Simulation summary

At the r2SCAN+SOC level, rhombohedral BaPtZn₂ (R3̄m) shows an average volume per atom of 23.8 Å^3/atom.

At the r²SCAN level, Ni3Te2 (P21/m) shows an average volume per atom of 17.3 Å^3/atom. In the lab, Ni3Te2 (P21/m) shows a volume of 17.41 Å³/atom (diffraction).

According to HSEsol, Tm2S3 (Ia-3) has an average volume per atom of 23.7 Å^3/atom. As measured, it has a volume of 24.35 Å³/atom (diffraction).

At the r2SCAN+rVV10 level, cubic AlCr₂Te₄ (Fd3̄m) shows an average volume per atom of 26.9 Å^3/atom.